Simulation summary

r²SCAN gives rubidium tungsten rhenium oxide (Rb4WRe2O12) (space group No. 122) (remark: without LO-TO splitting) a top zone-centre optical mode of 1006 cm^-1.

MACE-MPA-0 (machine-learned potential) predicts that MnNiTe2 (space group R3m) (remark: doubtful: it includes the strain energy of another functional's geometry) has a formation energy per atom of -0.2 eV atom⁻¹.

r2SCAN+rVV10 predicts that barium cadmium antimonide (BaCd2Sb2) (space group No. 164) has a density of 6.26 g cm⁻³, an energy above the convex hull of competing phases of -58 meV/atom and a cohesive energy of 2.78 eV atom⁻¹.

PBEsol gives tetragonal diplatinum silicide (+0.75% axial strain in the [100] direction) a lattice constant c of 5.934 angstrom, a density of 15.11 g cm⁻³, a mean nearest-neighbour (NN) spacing of 2.458 angstrom, a shortest center-to-vertex distance in the Pt coordination polyhedron of 2.458 angstrom, a first-shell Pt bond distance (max.) of 2.975 angstrom and an average Poisson strain of -0.295 %. In the lab, unstrained Pt2Si (α, ZrH2 type, I4/mmm) shows a density of 15.196 g/cm³ (at 34 at.% Si, X-ray density). In the lab, unstrained Pt2Si (I4/mmm) shows a = 3.948, c = 5.963 Å (diffraction).

HSEsol gives potassium platinum arsenide (K2PtAs2) (space group No. 63) a magnetization M of 0.0 μB/atom.

HSE06 predicts that CaSiN2 (calcium silicon nitride) (space group No. 9) has a calculated direct band gap of 5.23 eV. In the lab, CaSiN2 (orthorhombic, Pbca) shows an optical gap of 4.16 eV (powder, diffuse reflection spectrum).

PBEsol predicts that titanium indium aluminum carbide (Ti4InAlC2) (space group No. 187) (+1.5% equibiaxial strain in (0001)) has a lattice parameter along the a axis of 3.121 angstrom, a lattice constant c of 13.74 angstrom, a density of 5.120 g cm⁻³, a mean nearest-neighbour (NN) spacing of 2.321 angstrom, a shortest center-to-vertex distance in the C coordination polyhedron of 2.108 angstrom and a first-shell C bond distance (max.) of 2.123 angstrom.

r²SCAN predicts that PbHfS3 (space group Pnma) has a compression modulus of 83 GPa.

HSE06 gives NaGaO2 (sodium gallate) (space group No. 33) a calculated band gap Eg of 4.7 eV.

PET-OMAD-S (machine-learned potential) predicts that FeSeS (space group Pmn21) has a volume per atom of 14 Å3/atom.

a learned potential, on a structure that the potential relaxed and DFT didn't predicts that KBF4 (potassium tetrafluoroborate) (space group No. 63) has an equilibrium volume V0 from ML force field relaxation only (no DFT relaxation) of 15.28 Å3/atom, a MLIP formation energy (MLIP-relaxed structure, no DFT relaxation) of -3.263 eV atom⁻¹ and a MLP-predicted formation energy with respect to competing phases for a structure relaxed by the MLP only, without DFT of 20 meV/atom. Experiment gives KBF4 (Pnma) a volume of 13.90 Å³/atom (diffraction) and a formation enthalpy of -1887 kJ/mol (single crystal, 298 K, reaction calorimetry).

PBE gives Sr3(AsO4)2 (space group R-3m) a density of 4.78 g cm⁻³ and a cohesive energy of 5.02 eV atom⁻¹.

r²SCAN predicts that CsNb(PO4)2 (space group No. 15) has a density of 3.39 g cm⁻³, an energy above the convex hull of competing phases of -23 meV/atom and a cohesive energy of 5.67 eV atom⁻¹.

PBEsol predicts that intermetallic WIr2Al (space group No. 123) has an elastic constant C13 of 206.9 GPa, an elastic constant C33 of 417.8 GPa, an elastic constant C44 of 203.4 GPa, a polarization-averaged intraband plasma energy of 5.784 eV, an ab-plane unscreened plasma frequency of 5.755 eV and a free-carrier plasma energy in the c direction of 5.841 eV.

r²SCAN gives Ca2YH2F5 (space group No. 44) a bulk modulus under hydrostatic pressure of 97 GPa and a highest Γ-point phonon frequency without LO–TO splitting of 1143 cm^-1.

r²SCAN gives lithium thallium calcium oxide (LiTlCaO3) (space group No. 12) (remark: without LO-TO splitting) a top zone-centre optical mode of 489 cm^-1.

r²SCAN predicts that hafnium aluminum germanide (HfAlGe) (space group No. 63) has a density of 8.70 g cm⁻³, an energy above the convex hull of competing phases of 61 meV/atom, a cohesive energy of 5.10 eV atom⁻¹ and a D(EF) of 0.42 per eV per atom.

r²SCAN gives cerium cobalt boride (CeCo4B4) (space group No. 137) a density of 7.84 g cm⁻³, an energy above the convex hull of competing phases of 6 meV/atom, a cohesive energy of 5.69 eV atom⁻¹ and a D(EF) of 0.24 per eV per atom.

r2SCAN+D4 gives AgHg2AsI2 (space group I-42d) a density of 7.04 g cm⁻³ and an energy above the convex hull of competing phases of 18 meV/atom.

PBEsol predicts that intermetallic AuSn2 (space group No. 225) has a volume per atom of 25 Å3/atom. Experimentally, AuSn2 (Pbca) has a volume of 23.88 Å³/atom (diffraction).

r²SCAN gives cesium neodymium niobium oxide (CsNdNb2O7) (space group No. 26) (remark: 4f moments left out) a magnetization M of 0.0 μB/atom.

r²SCAN predicts that Cs2Pb2Si3O9 (space group No. 146) has a calculated direct band gap of 4.28 eV.

r²SCAN gives UIrPN (space group P4/nmm) (remark: the magnetic order is undecided) a maximum atomic magnetic moment μ_max of 1.45 Bohr magnetons, a saturation magnetic polarisation Js of 0.00 T, a spin polarization ratio at the Fermi energy (absolute value) of 0.0 % and a lowest energy among non-FM spin configurations, referenced to FM of -1 meV per magnetic atom.

r²SCAN predicts that KCl3 (space group C2/m) has a density of 1.78 g cm⁻³, an energy above the convex hull of competing phases of 32 meV/atom and a cohesive energy of 2.35 eV atom⁻¹.

PBE gives intermetallic CeGa2 (space group No. 74) a volume per atom of 22 Å3/atom.

HSE06+D3 gives BiPS4 (bismuth thiophosphate) (space group No. 125) a formation energy per atom of -0.3 eV atom⁻¹.

PBE gives MoCl3 (molybdenum trichloride) (space group No. 12) a maximum atomic magnetic moment μ_max of 1.20 Bohr magnetons, a saturation magnetic polarisation Js of 0.00 T and a lowest energy among non-FM spin configurations, referenced to FM of -100 meV per magnetic atom.

r2SCAN+rVV10 gives lutetium silver cadmium telluride (LuAgCd3Te5) (space group No. 156) a magnetization M of 0.0 μB/atom.

r²SCAN gives iron iridium silicide (Fe2IrSi) (space group No. 129) a density of 11.43 g cm⁻³, a cohesive energy of 5.68 eV atom⁻¹ and a D(EF) of 0.247 per eV per atom.

PBE predicts that thorium cobalt silicide (Th3Co2Si2) (space group No. 71) has a density of 9.79 g cm⁻³, an energy above the convex hull of competing phases of 59 meV/atom, a cohesive energy of 6.00 eV atom⁻¹ and a D(EF) of 0.81 per eV per atom.

r²SCAN predicts that sodium rhodium iridium antimonide (NaRhIrSb2) (space group No. 129) has a formation energy per atom of -0.4 eV atom⁻¹.

SevenNet-0 (machine-learned potential) gives Ru2CoNiPt4 (space group R-3m) an elastic constant C11 of 356.3 GPa, an elastic constant C12 of 245.2 GPa, an elastic constant C13 of 205.9 GPa, an elastic constant C33 of 385.1 GPa and an elastic constant C44 of 15.71 GPa.